Task: estimate the r2SCAN result for RbSn2(AsO4)3 (R-3c) (remark: has imaginary modes; without LO-TO splitting).
Answer: ω_max(Γ) 1008 cm-1

Q: What does PBEsol give for PtIn4 (Pm-3m, No. 221) (remark: without LO-TO splitting)?
A: The ω_max(Γ) is 243 cm-1.

Q: What does r2SCAN give for double perovskite Ca3WO6 (remark: without LO-TO splitting)?
A: The ω_max(Γ) is 812 cm-1.
When Ca3WO6 (P21/c) is measured, the highest zone-centre phonon is 810 cm⁻¹ (polycrystal, Raman).

Q: What does SevenNet-l3i5 (machine-learned potential) give for RhCo5 (C2/m, No. 12) (remark: without LO-TO splitting)?
A: The ω_max(Γ) is 289 cm-1.

Task: estimate the GFN1-xTB (tight binding) result for SnGe3Si6 (I-4m2, No. 119) (remark: without LO-TO splitting).
Answer: ω_max(Γ) 461 cm-1

Task: estimate the LDA result for L10 NbIr (uniaxially strained by -1.5% along [100], zero transverse strain) (remark: without LO-TO splitting).
Answer: ω_max(Γ) 220 cm-1

Task: estimate the r2SCAN result for Ba3Mg2Cu2P4 (P-3m1) (remark: without LO-TO splitting).
Answer: ω_max(Γ) 345 cm-1

Q: What does N12 give for Cs2SnCl5I (I4mm, No. 107) (remark: without LO-TO splitting)?
A: The ω_max(Γ) is 289 cm-1.

Q: What does PET-OMAD-S (machine-learned potential) give for Al3Ga2Sb2As3 (Cm) (-1% biaxial strain in the (001) plane) (remark: without LO-TO splitting)?
A: The ω_max(Γ) is 352 cm-1.

Q: What does SOGGA give for Ti4Rh4Bi3As (P-43m, No. 215) (remark: without LO-TO splitting)?
A: The ω_max(Γ) is 263 cm-1.

Task: estimate the r2SCAN+D3(BJ) result for ZrSe3 (P21/m, No. 11) (+1% [010] uniaxial strain) (remark: without LO-TO splitting).
Answer: ω_max(Γ) 303 cm-1
When unstrained ZrSe3 (P21/m) is measured, the highest zone-centre phonon is 302 cm⁻¹ (298 K, Ag mode, Raman).

Task: estimate the LDA result for TiCd2 (P6/mmm) (remark: without LO-TO splitting).
Answer: ω_max(Γ) 196 cm-1